Crystal	Symmetry	Theory	Remark	Result	expt.
Sr-Mg-Ag compound SrMgAg₄	F4̄3m	DFT-r2SCAN	-	DOS at the Fermi level 0.57 per eV per atom	-
D03 Fe₃Ga	-	r²SCAN+rVV10	-	volume 12.0 Å^3/atom	Fe3Ga (Pm-3m): volume = 12.67 Å³/atom (diffraction)
Ti₂Co₄BeSi (titanium cobalt beryllium silicide)	I4₁/amd	DFT-r2SCAN	-	increase in Raman shift of the highest-energy Raman-allowed mode under a linear compression of 1% 21.8 cm⁻¹	-
SrAl₂O₄ (strontium aluminum oxide)	P6₃	DFT-r2SCAN	-	shortest Al–O bond length 1.75 angstrom; shortest Sr–O bond length 2.45 angstrom	-
PoAlGaO₄	I4̄m2	DFT-HSE06	-	theoretical electronic band gap 2.14 eV	-
V3WIr4	Cmmm	DFT-r2SCAN	-	elastic modulus c11 456 GPa; elastic modulus c12 237 GPa; elastic modulus c13 244 GPa; elastic modulus c22 429 GPa; elastic modulus c23 255 GPa; elastic modulus c33 398 GPa	-
La-Cu-Ga-Al compound La₂CuGaAl₆	P4mm	DFT-r2SCAN	-	small-sphere absorption in water over the 400–700 nm range 12 μm²/μm³; small-sphere absorption in water over the 700–1350 nm range 4.0 μm²/μm³	-
38.9ZnO–29.2MgO–23.8SnO₂–8.1In₂O₃ glass (mol%)	-	r²SCAN+rVV10	a learned potential made the glass	electronic dielectric constant ε_el 3.98; static dielectric constant κ 13.1	-
ScAlSi₂O₇	C2	DFT-PBEsol	-	conduction-band effective mass 1.47 m0	-
La2Ag4Ga3Sn	P-4m2	DFT-r2SCAN	-	spectral width of the hyperbolic regime 0.00 eV; interband ε_2 averaged over 800–2500 nm 30	-
BiSb3Te6	C2/c	DFT-PBEsol	-	density ρ 7.180 g/cm3; mean nearest-neighbor separation 3.086 angstrom	-
Zn(BF₄)₂	C2/c	r²SCAN+rVV10	-	conduction-band density-of-states effective mass 0.85 m0; electron effective density of states (Nc) at room temperature 2e+19 per cm³; energy offset of the second conduction band from the first 1.44 eV; hole effective mass 9.4 m0; effective hole mass for density of states calculations 8.5 m0; effective density of states for holes at room temperature 6.2e+20 per cm³	-
Cu2GaAlTe4	I-4	r²SCAN+rVV10 and r²SCAN	-	electron Fröhlich coupling constant 0.151; electron polaron binding energy 4.4 meV; m*_pol (electron) 0.24 m0; dimensionless Fröhlich hole–phonon coupling constant 0.193; binding energy of the hole polaron 5.7 meV; effective longitudinal optical phonon frequency 29 meV	-
TlIn₂NpI₆ (thallium indium neptunium iodide)	R3	r²SCAN+U	-	spin splitting between the valence band edges 0.09 eV; absolute difference between majority- and minority-spin CBM energies 0.68 eV	-
Pd-Ga compound PdGa	P2₁3	MS2	-	E_form -0.71 eV atom⁻¹	formation enthalpy = -143.2 kJ/mol (powder, direct synthesis calorimetry)
Sc-Rh-Ga compound ScRh₃Ga₂	P3̄m1	DFT-r2SCAN	-	E_form -0.94 eV atom⁻¹	-
SbClF₁₀	Pbcm	r²SCAN+rVV10	-	avg. Bader charge (Sb) 3.40 e; avg. Bader charge (Cl) 2.28 e; avg. Bader charge (F) -0.57 e	-
MnCr₃(PO₄)₄	Pm	r²SCAN+U	-	shear modulus μ 63.2 GPa; Young's modulus E 151 GPa; ν 0.19; density ρ 3.76 g/cm3; bulk modulus 81.9 GPa; universal anisotropy index A^U 0.25	-
Sc-Mg compound ScMg₃	Pm3̄m	DFT-r2SCAN	-	electric field gradient V_zz at Sc 0.00 ×10²¹ V/m²; electric field gradient V_zz at Mg 0.86 ×10²¹ V/m²; Mg-site field-gradient asymmetry parameter 0.00; magnitude of C_Q(Mg) 4.13 MHz; max. NQR freq. (Mg) 1.24 MHz	-
PmPaSe₄ (promethium protactinium selenide)	C2/m	r²SCAN+rVV10	-	avg. Bader charge (Pm) 1.87 e; avg. Bader charge (Pa) 2.17 e; avg. Bader charge (Se) -1.01 e	-
Sr2CaWO6	C2/m	DFT-PBEsol	-	directional harmonic mean hole mass ⟨1/m_h*⟩⁻¹ 2.895 m0; polycrystalline shear modulus in the Voigt-Reuss-Hill approximation 53.34 GPa; polycrystalline Young's modulus (Hill) 140.0 GPa; highest zone-center phonon frequency of the computed cell 811.7 cm⁻¹; isotropic Poisson ratio (VRH) 0.312; speed of sound (longitudinal, polycrystalline) 5.703 km/s	-
Ti-W-Sn compound Ti₈WSn₂	Immm	DFT-r2SCAN	-	ρ × λ (worst axis) 59.4 ×10⁻¹⁶ Ω m²	-
C₁₈H₁₆BrN	P1̄	r²SCAN+rVV10 shifted to the HSE06 gap	-	long-wavelength refractive index 1.82; ion-clamped dielectric constant 3.30; refractive index n (λ = 589 nm) 1.87; birefringence Δn at long wavelengths 0.328; birefringence at a wavelength of 589 nm 0.373; ν_d 23	-
PbCdZnCl₆ (lead cadmium zinc chloride)	P3̄1c	r²SCAN+rVV10	-	distance to the convex hull 38 meV atom⁻¹; E_coh 2.96 eV atom⁻¹; density ρ 4.34 g/cm3; heat of formation with spin-orbit effects included -1.365 eV atom⁻¹	-
TaNb2Pd3	P4/mmm	DFT-PBEsol	-	single-crystal elastic constant C33 356.1 GPa; single-crystal elastic constant C44 126.9 GPa; free-carrier plasma energy averaged over all directions 6.501 eV; unscreened plasma energy in the basal plane 6.613 eV; c-axis Drude plasma frequency 6.270 eV; ρ × λ (directional average) 6.981 10⁻¹⁶ Ω m²	-
La2Te4SO14	P-1	r²SCAN+SOC	-	spin splitting ΔE_VB 0.00 meV; valence-band linear Rashba/Dresselhaus spin-splitting coefficient 0.00 eV Å; conduction band spin-splitting energy 0.00 meV; k-linear conduction-band spin-splitting coefficient 0.00 eV Å	-
CsGeClF₂	P2₁/m	r²SCAN+rVV10	-	volume 25.0 Å^3/atom	-
RbCoSbF6	P3	r²SCAN+U	-	distance to the convex hull 87 meV atom⁻¹; density ρ 4.10 g/cm3; heat of formation with spin-orbit effects included -2.530 eV atom⁻¹	-
HfP₂S₆	R3	r²SCAN+rVV10	-	shortest P–S bond length 2.03 angstrom; shortest Hf–S bond length 2.55 angstrom	-
Rb₂ZrO₃ (rubidium zirconium oxide)	Cmcm	r²SCAN+SOC	-	r2SCAN band gap with spin-orbit coupling 4.25 eV	-
La₃PTe₂	C2/c	DFT-HSE06	-	theoretical band gap in the presence of spin-orbit coupling 0.00 eV	-
BaNpNbO₆ (barium neptunium niobium oxide)	P3̄1c	DFT-r2SCAN	-	on-site magnetic moment m_Np 1.80 Bohr magnetons; on-site magnetic moment m_O -0.03 Bohr magnetons	-